Calculated properties

crystal, symmetry, theory, V/N [Å3/atom], experiment
Dy₂RhAu, Fm-3m, r2SCAN, 21.2, -
LiAlSi2O6, C222, r2SCAN+D4, 13.1, LiAlSi2O6 (C2/c): volume = 9.72 Å³/atom (diffraction)
BaHgO₂, R-3m, SevenNet-l3i5 (machine-learned potential), 25.2, BaHgO2 (P6322): volume = 20.59 Å³/atom (diffraction)
WNb₂, P-3m1, LDA, 16.5, -